crystal, space group, system, theory, remark, result, measured
Zr6InSb (zirconium indium antimonide), No. 200, -, optB88-vdW, -, computed band gap 0.00 eV, -
V2O3(SO4)2, No. 14, -, r2SCAN meta-GGA, -, bulk modulus 45 GPa, -
NiAs-type RhBi, -, -, PBEsol with spin–orbit coupling, -, phonon energy below which half of the resistivity at 77 K lies 6.7 meV, -
NaCoSeS, No. 160, -, HSE06 hybrid DFT, -, computed least direct gap 2.24 eV; computed band gap with spin-orbit coupling 1.41 eV; computed least direct gap with spin-orbit coupling 2.18 eV, -
intermetallic NbTaMo7, No. 42, -, r2SCAN+D3(BJ), -, density of states within about 0.4 eV of the Fermi level 0.493 states/eV per atom; energy of mixing from NbMo8 and NbTa8 in the I4/mmm structure -47.24 meV/atom, -
divanadium carbide, No. 164, calculated at 600 K, r2SCAN meta-GGA, -, frequency below which heat is carried (50%) 196 cm-1; frequency below which heat is carried (90%) 263 cm-1, -
intermetallic Ta2MnFe3, No. 194, -, r2SCAN meta-GGA, -, "sizes of spin moments (with spin-orbit coupling, Mn) 2.59 μB; net spin moment (with spin-orbit coupling) 2.07 μB per formula unit", -
intermetallic Sc3CoAu2, No. 123, -, DFT-LDA, -, density of states within about 0.2 eV of the Fermi level 0.825 states/eV per atom; spin polarisation near the Fermi level -1.22 %; largest spin moment on one atom 0.248 μB, -
SrBi2ScO6 (strontium bismuth scandium oxide), No. 146, -, r2SCAN meta-GGA, -, states at the Fermi level 0.059 per eV per atom, -
Tl3TaSe3S, No. 160, -, r2SCAN+rVV10, -, gap slope with pressure -131 meV/GPa; computed gap slope with log volume 3.45 eV; computed least direct gap slope with log volume 3.45 eV; hydrostatic bulk modulus 26.3 GPa, -
Ag2SbSeS2, Cmc21, 121Sb Mössbauer spectrum, r2SCAN+rVV10, -, isomer shift against InSb (Sb) -2.43 mm/s; quadrupole coupling (Sb) 1.89 mm/s; field gradient Vzz (Sb) -4.32 ×10²¹ V/m²; field gradient's asymmetry (Sb) 0.43, -
MoPdNi2Ge2 (molybdenum palladium nickel germanide), No. 99, "ε_[001] = -1%, uniaxial", HSE06 hybrid DFT, -, volume 13.4 Å³/atom, -
Sr2H3Br, No. 164, in the unit cell of Ba2H3Br, r2SCAN meta-GGA, -, lowest optical phonon at the zone centre (negative if imaginary) 45.31 cm⁻¹; mean electronic relative permittivity 3.575; long-wavelength refractive index (mean over directions) 1.891, -
intermetallic LaMn4Sn6, No. 121, -, r2SCAN meta-GGA, -, "electrons per atom (filled shells, La 5d) 2.2; band centre from the Fermi level (filled shells, La 5d) -2.49 eV; electrons per atom (filled shells, La 4f) 0.2; band centre from the Fermi level (filled shells, La 4f) -1.35 eV; electrons per atom (filled shells, Mn 3d) 5.8; band centre from the Fermi level (filled shells, Mn 3d) -2.80 eV", -
Fe2Co, P4/mmm, -, r2SCAN with spin–orbit coupling, -, "orbital moments (spins along c, Co) 0.061 μB; orbital moments (spins along a, Co) 0.061 μB", -
intermetallic In4GaBi2, No. 65, -, r2SCAN+rVV10, -, plasma frequency 7.05 eV; rms Fermi velocity 10.9 ×10⁵ m/s; resistivity times mean free path 11.5 ×10⁻¹⁶ Ω m²; lowest plasma frequency 6.40 eV; highest plasma frequency 7.51 eV; resistivity times mean free path along best axis 10.2 ×10⁻¹⁶ Ω m², -
amorphous Ge36As13Te51, -, -, r2SCAN+rVV10, a learned potential made the glass, density 5.304 g/cm³; Young's modulus 23.629 GPa; mean coordination 2.886; mean bond length 2.649 Å; formation energy 0.069 eV/atom, -
Ac2Sc2Ge2C, No. 139, -, r2SCAN meta-GGA, -, reflectance (450 nm) 39 %; reflectance (550 nm) 41 %; reflectance (633 nm) 44 %; reflectance (650 nm) 45 %, -
BaHfV2O8 (barium hafnium vanadium oxide), No. 164, -, r2SCAN meta-GGA, -, static permittivity 17.7, -
intermetallic SrIrZn2, No. 8, -, DFT (PBEsol), -, density of states within about 0.4 eV of the Fermi level 0.485 states/eV per atom, -
cubic ZrMo2(111) grown on trigonal La2O3(0001), -, -, r2SCAN+rVV10, this method failed a lab check: work of separation, work of separation 1.84 J/m², -
intermetallic Mn4FeCo3, No. 71, -, r2SCAN meta-GGA, -, largest spin moment within a sphere 3.27 μB, -
L21 Co2FeAl(110) grown on cubic AlAs(110), -, -, r2SCAN+rVV10, -, shortest distance across 2.28 Å; interface dipole 0.33 eV, -
Ti2VCN2, No. 139, "(001) surface, slab thickness = 12.7 Å", HISS, -, work function 2.97 eV, -
Nb3S2 (niobium sulfide), No. 139, -, vdW-DF-cx, -, density 6.85 g/cm³; energy above competing phases 81 meV/atom; states at Fermi level 0.48 per eV per atom, -
FeTa2S5 (iron tantalum sulfide), No. 63, -, HSE06 hybrid DFT, -, computed band gap 0.00 eV, -
Cd2MnI5Cl, Cm, -, r2SCAN+rVV10, -, largest spin moment on one atom 4.523 μB, -
intermetallic Sc2Pd2Al, No. 71, -, r2SCAN meta-GGA, -, elastic constant (C44) 7.4 GPa; elastic constant (C55) 32.8 GPa; elastic constant (C66) 56.7 GPa, -
K2NiF4-type barium orthostannate, -, -, rigid-ion Morse (force field), -, volume 16.4 Å³/atom, volume 16.17 Å³/atom (diffraction)
Na2CdGeS4, No. 31, (230) surface, r2SCAN meta-GGA, -, surface energy 0.27 J/m2, -
Ag3P11 (silver phosphide), No. 8, "C(P) defect, 4b (0.33 0.28 0.27), allowed μi giving the lowest defect E_form", r2SCAN with HSE06 band edges, -, formation energy with Fermi level in mid gap 1.42 eV, -
palladium antimonide, No. 63, -, r2SCAN meta-GGA, -, volume 20.6 Å³/atom, PdSb (P63/mmc): volume 20.10 Å³/atom (diffraction)